Simulation summary

r2SCAN+rVV10 predicts that PtBi2 (Pbca) (remark: metallic, and in good metals electrons carry most of the heat) has a bulk-to-shear modulus ratio of 2.55, a vl of 3.33 km/s, a vt of 1.69 km/s, an average sound speed v_avg of 1.90 km/s, a θ_Debye of 191 K and a lower limit of lattice thermal conductivity of 0.43 W/(m K). Experiment gives PtBi2 (cubic beta phase, Pa-3) a Debye temperature of 199 K (single crystal, calorimetric, relaxation calorimetry). r2SCAN predicts that a dilute Al solute in ErCd3 (Cmcm) (remark: it replaces Cd) has a dissolution energy at saturation of 0.29 eV and a ΔV of -5.0 Å³ per solute atom. r2SCAN+SOC gives HfZr2Cu (P4/mmm, No. 123) (ε_biax = -0.8% in the (001) plane) a computed bandgap energy of 0.00 eV. r2SCAN predicts that SbTaO4 (Cmc2_1, No. 36) has a me* of 1.35 m_0. r2SCAN predicts that TaZnGa (Amm2, No. 38) has a 4p orbital population per Ga atom (occupied states) of 2.7 and a mean energy of the filled gallium 4p states measured from the Fermi level of -4.50 eV. HSE06 predicts that V3O4F2 (P-1, No. 2) has a computed smallest direct band-gap energy Eg,dir of 1.31 eV. r2SCAN predicts that Cm3Si6N11 (P4bm, No. 100) has an E above hull of 0.0 meV atom⁻¹, an atomisation energy per atom of 6.06 eV per atom, a ρ of 7.24 g/cm^3, a total magnetic moment of 7 μB per formula unit and a formation energy per atom including spin-orbit coupling of -1.446 eV per atom. r2SCAN gives Zn2Ge3 (C2/m, No. 12) a computed bandgap energy of 0.00 eV. r2SCAN predicts that UNiAs2 (P4/nmm, No. 129) has a ρ of 10.14 g/cm^3, an energy relative to the most stable decomposition products of 20 meV atom⁻¹, an atomisation energy per atom of 4.73 eV per atom and a N(EF) of 0.58 per eV per atom. r2SCAN predicts that Sc2Rh4Ir2C (I4/mmm, No. 139) has a Sc 3d projected DOS at the Fermi level (states/eV per Sc atom) of 0.17, a Rh 4d projected DOS at the Fermi level (states/eV per Rh atom) of 0.57, an Ir 5d projected DOS at the Fermi level (states/eV per Ir atom) of 0.53 and a C 2p projected DOS at the Fermi level (states/eV per C atom) of 0.10. SevenNet-0 (machine-learned potential) predicts that Nd2AuZnSi2 (P-6m2, No. 187) has an atomic volume of 21.9 A^3/atom. r2SCAN+U+rVV10 gives CsFeI3 (C2/c) a max. phonon frequency of 182 cm-1, a frequency of the uppermost LO branch as q → 0 of 182 cm-1, an average phonon frequency of 77 cm-1, a Debye temperature θD from the average phonon frequency of 147 K, a width of the largest phonon bandgap of 12 cm-1 and a zero-point energy (ZPE) of 14.3 meV atom⁻¹. r2SCAN+rVV10 gives P6/mmm YB2(10-11) on F-43m BeSe(100) (remark: this method failed a lab check: work of separation) a work of separation W_sep of 1.79 J/m². HSE06+D3(BJ) predicts that 2H-tin disulfide (P-3m1, No. 164) has an atomic volume of 21.7 A^3/atom. r2SCAN+rVV10 gives C30H30N2O16Tm2 (P-1, No. 2) a formation enthalpy of -0.67 eV per atom. PBEsol+DMFT at 600 K with a fixed double counting, paramagnetic gives iron diselenide (FeSe2) (P-3m1, No. 164) (double counting: fixed, kelvin: 600) a DMFT bandgap Eg in the PM phase of 0.0 eV, a m*/m_DFT from DMFT of 2.90, a Sommerfeld parameter γ per f.u. in dynamical mean-field theory (DMFT) of 41.8 mJ/(mol K²), a maximum persistent local magnetic moment along one axis in the paramagnetic state (DMFT) of 1.50 μ_B and a largest DMFT instantaneous local moment m_inst along the spin quantisation axis of 2.17 μ_B. In experiments on FeSe2 (orthorhombic, Pnnm), the band gap is 1.0 eV. PBEsol predicts that bismuth oxysulfide (Bi2O2S) (P-3m1, No. 164) has a wavenumber of the lowest-lying optical phonon at the Brillouin zone centre (negative if imaginary) of 70.22 cm-1. PBEsol gives the (110) face of double perovskite CaHe2ZrF6 (film thickness 9.0 Å) a computed direct gap Eg,dir of 4.992 eV. r2SCAN+rVV10 predicts that BaCaMgBi2 (Cmc2_1, No. 36) has an E above hull of 0.0 meV atom⁻¹, an atomisation energy per atom of 3.28 eV per atom, a ρ of 5.95 g/cm^3 and a formation energy per atom including spin-orbit coupling of -0.988 eV per atom. r2SCAN + spin-orbit coupling gives hole carriers in YTa3N6 (P2_1/m, No. 11) (remark: The undoped crystal's own electrons and holes change the coefficient by 10 μV/K or more up to 10¹⁹ per cm³ at 900 K, and the second set's often at heavier doping and lower temperature too. Those values hang on the gap, and on giving electrons and holes the same relaxation time. r2SCAN usually makes a gap too narrow. HSE06 gives these bands a gap of 1.29 eV) a thermoelectric power at 300 K and a carrier density of 1e+18 cm⁻³ of 517 μV K⁻¹, a thermoelectric power at 300 K and a carrier density of 1e+19 cm⁻³ of 325 μV K⁻¹, a thermoelectric power at 300 K and a carrier density of 1e+20 cm⁻³ of 159 μV K⁻¹ and a thermoelectric power at 300 K and a carrier density of 1e+21 cm⁻³ of 53 μV K⁻¹. r2SCAN predicts that MgZr2Ir2 (Immm) has an elastic stiffness C44 of 19.7 GPa, an elastic stiffness C55 of 29.4 GPa and an elastic stiffness C66 of 50.3 GPa. r2SCAN gives CaNi5As2 (Immm, No. 71) a B0 of 136 GPa. r2SCAN gives SrSiN2 (P2_1/c, No. 14) (absolute temperature 600 K) a cubic force at classical thermal amplitudes (% of harmonic) of 18, a Γ_4ph as a percentage of Γ_total for heat-carrying phonons of 19 and a wave-like tunneling share of κL in percent of 23. r2SCAN gives Ta3Fe7NiPt (P3m1, No. 156) an absolute local spin moment on Ni including SOC of 0.34 μ_B and an absolute local spin moment on Pt including SOC of 0.25 μ_B. r2SCAN+rVV10 predicts that SbS8Cl3 (P-1, No. 2) has a me* at 11° from [011] of 1.9 m_0, an electron effective mass m* along a direction tilted 12° from the reciprocal axis a* of 3.3 m_0 and a me* at 26° from [01−1] of 5.0 m_0. r2SCAN shifted to the HSE06 gap predicts that Cu3In3O8 (P2_1/c, No. 14) has a n (λ = 589 nm, E nearly ⊥ bc) of 2.85, a RI at 589 nm (3° from the c axis) of 4.01 and a refractive index for 589 nm light polarised parallel to the b-axis of 4.43. MACE-MPA-0 (machine-learned potential) gives neutral Au on the Si site (Au_Si) in V6AuSi (Pm-3, No. 200) (32-site supercell, all Δμ = 0 relative to the elemental phases) a formation energy E_f of 1.46 eV. r2SCAN gives Sc2HfAg (P4/mmm, No. 123) a spectral position of the reflectivity minimum of 400 nm and a dip reflectance of 46 %. r2SCAN predicts that SrPaMoO6 (P-31c, No. 163) has a m(Pa) of 0.08 μ_B and a m(Mo) of 0.50 μ_B. r2SCAN+rVV10 gives thallium tetrachloroaluminate (TlAlCl4) (Pnma, No. 62) an EFG tensor eigenvalue Vzz for Tl of -6.97 ×10²¹ V/m², a ηQ(Tl) of 0.19, an EFG tensor eigenvalue Vzz for Al of -0.28 ×10²¹ V/m², a ηQ(Al) of 0.35, an Al NQCC (absolute value) of 0.997 MHz and a highest-frequency Al NQR line of 0.292 MHz. r2SCAN gives Ca3Gd4O9 (R3, No. 146) a centroid of the Ca-projected phonon DOS of 208 cm-1, a centroid of the Gd-projected phonon DOS of 141 cm-1 and a centroid of the O-projected phonon DOS of 350 cm-1. HSEsol gives NiPtBr6 (R-3, No. 148) (remark: not the ground state) a wavenumber of the lowest-lying optical phonon at the Brillouin zone centre (negative if imaginary) of 64.27 cm-1.